crystal & symmetry & case & theory & remark & result & experiment \\
\hline
amorphous Ti0.48Ta0.25Nb0.07Te0.2Ox & - & - & r2SCAN+rVV10 & a learned potential made the glass & harmonic heat capacity (500 K) 0.515 J/(g K); harmonic heat capacity (600 K) 0.534 J/(g K) & - \\
Bi4TeS5 & C2/m & electrons & HSE06 + SOC & - & Seebeck coefficient at 900 K (doping 1e+18 per cm³) -161 μV/K; Seebeck coefficient at 900 K (doping 1e+19 per cm³) -208 μV/K; Seebeck coefficient at 900 K (doping 1e+20 per cm³) -154 μV/K & - \\
La2Y2In & R-3m & - & r2SCAN meta-GGA & - & field gradient Vzz (La) -1.65 ×10²¹ V/m²; field gradient's asymmetry (La) 0.00; quadrupole coupling size (La) 8.20 MHz; highest NQR line (La) 1.76 MHz; field gradient Vzz (Y) -4.64 ×10²¹ V/m²; field gradient's asymmetry (Y) 0.00 & - \\
Ca2HfZrP4 & P2/m & - & r2SCAN meta-GGA & - & formation energy -1.47 eV/atom & - \\
trigonal Sn2Sb2Te5 & No. 164 & - & r2SCAN+rVV10 & - & plasma frequency 1.15 eV; rms Fermi velocity 4.67 ×10⁵ m/s; resistivity times mean free path 199 ×10⁻¹⁶ Ω m²; lowest plasma frequency 0.71 eV; highest plasma frequency 1.32 eV; resistivity times mean free path along best axis 152 ×10⁻¹⁶ Ω m² & - \\
orthorhombic hafnium oxide & No. 60 & - & r2SCAN meta-GGA & - & share of the positive part of the expansion at 300 K that modes with a negative Grüneisen parameter cancel, by r2SCAN 24 %; mean linear thermal expansion at 300 K in the full quasi-harmonic approximation by r2SCAN 2.5 10⁻⁶/K & HfO2 (phase not stated): linear thermal expansion coefficient = 5.85 10⁻⁶/K \\
cubic TaIrCuIn & No. 216 & - & RPA@r2SCAN & - & formation energy -0.26 eV/atom & - \\
A15 Ti3Ir & Pm-3n & -1% uniaxial strain along [001] & HSEsol & - & volume 15.1 Å³/atom & unstrained Ti3Ir (Pm-3n): volume = 15.71 Å³/atom (diffraction) \\
tetragonal AuAlTe2 & No. 122 & - & optB86b-vdW & doubtful: the gap is so narrow that the bands may be inverted & electron effective mass 0.03 m_e & - \\
cubic Ca6NpO8 & No. 225 & - & r2SCAN+U & - & magnetic moment 0.20 μB/atom & - \\
a-Nb0.7Ga0.3O2.2 on GaN & - & - & r2SCAN with hybrid band edges & a learned potential made the glass & hole barrier 1.37 eV & - \\
TlFeCl4 & P21/m & - & r2SCAN+U+rVV10 & - & electron mass (at 3° from the normal to the bc plane) 28 m_e; electron mass (along b) 45 m_e & - \\
α-Al2O3 & R-3c & F on O's site next to Ge on Al's site & r2SCAN meta-GGA & some electrons of F_O–Ge_Al(-3) may be the host's own; some electrons of F_O–Ge_Al(-4) may be the host's own & transition level above valence band (-3/-4) 6.70 eV & - \\
rhombohedral BaMg4Ag2 & No. 166 & - & r2SCAN meta-GGA & - & reflectance (450 nm) 75 %; reflectance (550 nm) 76 %; reflectance (633 nm) 72 %; reflectance (650 nm) 70 % & - \\
tetragonal aluminum selenide & No. 109 & - & rMS-RPBEl & - & formation energy -0.85 eV/atom & Al2Se3 (phase not stated): formation enthalpy = -129 kcal/mol (298 K) \\
rhombohedral CsYSe2 & No. 166 & - & HSE03 & - & computed band gap 2.49 eV & - \\